Simulation summary

r²SCAN+rVV10 run on GeSSeSr (Pmc21) finished: enthalpy of formation = -1.38 eV/atom
PBEsol+D3 run on ILiS3 (P63) finished: lowest zone-center optical phonon frequency (negative if imaginary) = 11.36 1/cm
HSE06@PBE run on hexagonal diamond Si (P63/mmc), under 2 GPa pressure finished: calculated band gap Eg = 0.92 eV; vs experimental value: Si (4H, P63/mmc) at ambient pressure: optical gap = 1.2 eV (single crystal)
GFN1-xTB (tight binding) run on alpha-Sn (Fd-3m), +1% biaxial strain in (001), no Poisson relaxation (remark: without LO-TO splitting) finished: maximum zone-center phonon frequency (no LO-TO splitting) = 210 1/cm; vs experimental value: Sn (diamond cubic (alpha-Sn), Fd-3m): highest zone-centre phonon = 198 cm⁻¹ (film, 300 K, Raman spectroscopy)
GGA-PBE run on NdRh2Si2 (I4/mmm) finished: enthalpy of formation = -1.08 eV/atom
at 0 K, r²SCAN run on BaI2 (Pmn21) finished: largest component of the clamped Pockels tensor = 4.74 pm/V, largest product of refractive index cubed and clamped Pockels coefficient = 29.8 pm/V, maximum clamped n³r/ε (ε along the applied field) = 4.31 pm/V
r²SCAN+U+rVV10 run on Fe(OH)3·H2O (Cc) finished: D_calc = 2.81 g/cc, ΔE vs. competing phases = 46 meV/atom
r2SCAN meta-GGA run on IrRh2Ta (I4/mmm) finished: atomic volume = 14.7 Å3/atom